Computed values

MgZrGa2 (P4/mmm, #123) was studied in DFT-PBEsol, where its entropy at 298.15 K equals 126.88 J/(mol K).
Within DFT (r2SCAN), Ag2Ga4Al (R-3m, #166) is found to have an energy above hull (E_hull) of 97 meV atom⁻¹, an atomisation energy per atom of 2.88 eV per atom, a N(E_F) of 0.24 per eV per atom, an unrenormalised electronic heat capacity coefficient of 3.92 mJ/(mol K²) and a theoretical density of 7.17 g cm⁻³.
When SrPd2As2 (I4/mmm) is measured, the Sommerfeld coefficient is 6.45 mJ/(mol K²) (at low temperatures, from the normal-state heat capacity, on a single crystal). SrPd2As2 (P4/nmm, #129) was studied in DFT (r2SCAN), where its energy above hull (E_hull) equals 8 meV atom⁻¹, its atomisation energy per atom equals 3.98 eV per atom, its N(E_F) equals 0.48 per eV per atom, its unrenormalised electronic heat capacity coefficient equals 5.65 mJ/(mol K²) and its theoretical density equals 7.48 g cm⁻³.
Na2CdSn (P6_3/mmc, #194) was studied in DFT (r2SCAN), where its energy above hull (E_hull) equals 0.0 meV atom⁻¹, its atomisation energy per atom equals 1.90 eV per atom, its N(E_F) equals 0.06 per eV per atom, its unrenormalised electronic heat capacity coefficient equals 0.56 mJ/(mol K²), its theoretical density equals 4.23 g cm⁻³ and its formation energy with SOC equals -0.282 eV per atom.
AgIn5O8 (F-43m, #216) was studied in DFT (r2SCAN), where its energy above hull (E_hull) equals 113 meV atom⁻¹, its atomisation energy per atom equals 4.25 eV per atom, its N(E_F) equals 0.14 per eV per atom, its unrenormalised electronic heat capacity coefficient equals 4.5 mJ/(mol K²) and its theoretical density equals 6.92 g cm⁻³.
Within r²SCAN+rVV10, KBi2 (Fd-3m) is found to have an energy above hull (E_hull) of 0.0 meV atom⁻¹, an atomisation energy per atom of 2.36 eV per atom, a N(E_F) of 0.38 per eV per atom, an unrenormalised electronic heat capacity coefficient of 2.70 mJ/(mol K²) and a theoretical density of 7.17 g cm⁻³.
Within DFT (r2SCAN), CrAu8Al2 (C2/m, #12) is found to have an energy above hull (E_hull) of 27 meV atom⁻¹, an atomisation energy per atom of 3.65 eV per atom, a N(E_F) of 0.29 per eV per atom, an unrenormalised electronic heat capacity coefficient of 7.6 mJ/(mol K²), a theoretical density of 15.11 g cm⁻³ and a formation energy with SOC of -0.203 eV per atom.
In experiments on BeH2 (phase not stated), the standard entropy is 4.2 cal/(mol K) (298 K). α-beryllium hydride (BeH2) was studied in DFT (r2SCAN), where its lattice vibrational entropy at 50 K equals 0.3 J/(mol K), its lattice vibrational entropy at 100 K equals 3.0 J/(mol K), its lattice vibrational entropy at 200 K equals 11.7 J/(mol K), its lattice vibrational entropy at 298 K equals 21.0 J/(mol K), its lattice vibrational entropy at 600 K equals 47.7 J/(mol K) and its lattice vibrational entropy at 1000 K equals 75.9 J/(mol K).
Within r²SCAN+rVV10, non-crystalline In0.48Sn0.45Ga0.07O1.725 (remark: a learned potential made the glass) is found to have a S_vib(300 K) of 2.51 k_B per atom and a zero-point energy of 65.1 meV atom⁻¹.
The (010) facet of RuBiSb (P2_1/c, #14) (thickness t = 10.2 Å) was studied in PBEsol+DMFT, where its electronic heat capacity coefficient equals 2.706 mJ/(mol K²).
Within DFT (r2SCAN), ZrNi12In3 (P4/mmm) is found to have an energy above hull (E_hull) of 58 meV atom⁻¹, an atomisation energy per atom of 4.44 eV per atom, a N(E_F) of 0.70 per eV per atom, an unrenormalised electronic heat capacity coefficient of 26.2 mJ/(mol K²) and a theoretical density of 9.33 g cm⁻³.
Fe2NiPt3 (P4/mmm) was studied in DFT (r2SCAN), where its energy above hull (E_hull) equals 51 meV atom⁻¹, its atomisation energy per atom equals 5.44 eV per atom, its N(E_F) equals 0.93 per eV per atom, its unrenormalised electronic heat capacity coefficient equals 13.14 mJ/(mol K²), its theoretical density equals 15.32 g cm⁻³ and its formation energy with SOC equals -0.254 eV per atom.
Within DFT (r2SCAN), V6FeRu5 (Immm) is found to have an energy above hull (E_hull) of 41 meV atom⁻¹, an atomisation energy per atom of 5.62 eV per atom, a N(E_F) of 0.98 per eV per atom, an unrenormalised electronic heat capacity coefficient of 27.7 mJ/(mol K²) and a theoretical density of 9.04 g cm⁻³.
LiYUS4 (Imma, #74) was studied in r²SCAN+rVV10, where its energy above hull (E_hull) equals 51 meV atom⁻¹, its atomisation energy per atom equals 5.41 eV per atom, its N(E_F) equals 0.10 per eV per atom, its unrenormalised electronic heat capacity coefficient equals 1.61 mJ/(mol K²), its theoretical density equals 4.38 g cm⁻³ and its formation energy with SOC equals -1.943 eV per atom.
V6ZnAl (Amm2) was studied in DFT (r2SCAN), where its energy above hull (E_hull) equals 28 meV atom⁻¹, its atomisation energy per atom equals 4.27 eV per atom, its N(E_F) equals 0.74 per eV per atom, its unrenormalised electronic heat capacity coefficient equals 13.92 mJ/(mol K²) and its theoretical density equals 5.91 g cm⁻³.
Within DFT (r2SCAN), Pd2Zn3Al (C2/c, #15) is found to have an energy above hull (E_hull) of 58 meV atom⁻¹, an atomisation energy per atom of 3.20 eV per atom, a N(E_F) of 0.23 per eV per atom, an unrenormalised electronic heat capacity coefficient of 3.24 mJ/(mol K²) and a theoretical density of 8.61 g cm⁻³.
Within r²SCAN+rVV10, La4SbTe3 (I4/mmm, #139) is found to have an energy above hull (E_hull) of 2 meV atom⁻¹, an atomisation energy per atom of 5.19 eV per atom, a N(E_F) of 0.55 per eV per atom, an unrenormalised electronic heat capacity coefficient of 10.40 mJ/(mol K²), a theoretical density of 6.47 g cm⁻³ and a formation energy with SOC of -1.782 eV per atom.
Within DFT (r2SCAN), Ir2GaB2 (I4/mmm, #139) is found to have an energy above hull (E_hull) of 11 meV atom⁻¹, an atomisation energy per atom of 6.21 eV per atom, a N(E_F) of 0.34 per eV per atom, an unrenormalised electronic heat capacity coefficient of 4.05 mJ/(mol K²), a theoretical density of 13.83 g cm⁻³ and a formation energy with SOC of -0.293 eV per atom.
The (001) facet of Sc4TiSb5 (I4/mmm, #139) (thickness t = 14.4 Å) was studied in PBEsol+DMFT, where its electronic heat capacity coefficient equals 8.04 mJ/(mol K²).
Within PBEsol+DMFT, PtVMoS6 (Cm, #8) (lattice parameters set to PtVMoSe6 values) is found to have an electronic heat capacity coefficient of 10.296 mJ/(mol K²).
Within r²SCAN+rVV10, harmonic, Li6Ba2Mg (C2/m) is found to have a ratio of the frequencies just above and just below the lowest phonon gap in r2SCAN (1 for a gapless spectrum) of 1.09, a phonon zero-point energy computed with the r2SCAN functional of 30.4 meV atom⁻¹ and a vibrational contribution to the entropy at 298 K using the r²SCAN functional of 328.5 J/(mol K).
BaPd2Ag3 (P6/mmm, #191) was studied in DFT (r2SCAN), where its energy above hull (E_hull) equals 13 meV atom⁻¹, its atomisation energy per atom equals 3.47 eV per atom, its N(E_F) equals 0.28 per eV per atom, its unrenormalised electronic heat capacity coefficient equals 4.02 mJ/(mol K²) and its theoretical density equals 8.87 g cm⁻³.
K3Eu(PO4)2 (P2_1/m, #11) was studied in DFT (r2SCAN), where its isochoric heat capacity C_V at T = 50 K equals 60 J/(mol K), its isochoric heat capacity C_V at T = 100 K equals 139 J/(mol K), its isochoric heat capacity C_V at T = 200 K equals 213 J/(mol K), its isochoric heat capacity C_V at T = 298 K equals 255 J/(mol K), its isochoric heat capacity C_V at T = 600 K equals 312 J/(mol K) and its isochoric heat capacity C_V at T = 1000 K equals 335 J/(mol K).
AlHf3N2 (P6_3/mmc, #194) was studied in r²SCAN, harmonic, at constant volume, where its harmonic heat capacity C_V at 298 K (r2SCAN) equals 124.8 J/(mol K).